Computed values

r²SCAN gives Ca2Rh5B4 [Fmmm] an average linear thermal expansion coefficient at 300 K of 8.3 ppm/°C, a mean coefficient of linear thermal expansion from 300 to 1000 K of 9.4 ppm/°C, a fully quasi-harmonic thermal expansion coefficient at 300 K of 8.6 ppm/°C, a thermal expansivity due to electrons of 0.1 ppm/°C, a Grüneisen parameter γ at 300 K of 1.61 and a thermal pressure coefficient γ_V at 300 K of 4.1 MPa/K.
r²SCAN predicts that KZn2(BO3)Cl2 [R32] has an average linear thermal expansion coefficient at 300 K of 10.3 ppm/°C, a fully quasi-harmonic thermal expansion coefficient at 300 K of 11.1 ppm/°C, a Grüneisen parameter γ at 300 K of 0.53, a thermal pressure coefficient γ_V at 300 K of 0.82 MPa/K, a relative volume increase due to zero-point motion of 0.70 % of volume and an equilibrium volume at 300 K of 20.99 Å3/atom.
r²SCAN predicts that stannite Cu2CdSnSe4 has an average linear thermal expansion coefficient at 300 K of 9.3 ppm/°C, a mean coefficient of linear thermal expansion from 300 to 1000 K of 9.8 ppm/°C, a fully quasi-harmonic thermal expansion coefficient at 300 K of 9.9 ppm/°C, a Grüneisen parameter γ at 300 K of 1.02, a thermal pressure coefficient γ_V at 300 K of 1.7 MPa/K and a relative volume increase due to zero-point motion of 0.42 % of volume.
r²SCAN+U gives BaV4O9 [P2/c] an average linear thermal expansion coefficient at 300 K of 12.4 ppm/°C, a fully quasi-harmonic thermal expansion coefficient at 300 K of 13.8 ppm/°C, a Grüneisen parameter γ at 300 K of 1.09, a thermal pressure coefficient γ_V at 300 K of 2.8 MPa/K, a relative volume increase due to zero-point motion of 0.73 % of volume and an equilibrium volume at 300 K of 12.20 Å3/atom. Experiment gives BaV4O9 (P2/c) a volume of 11.66 Å³/atom (100 K, diffraction).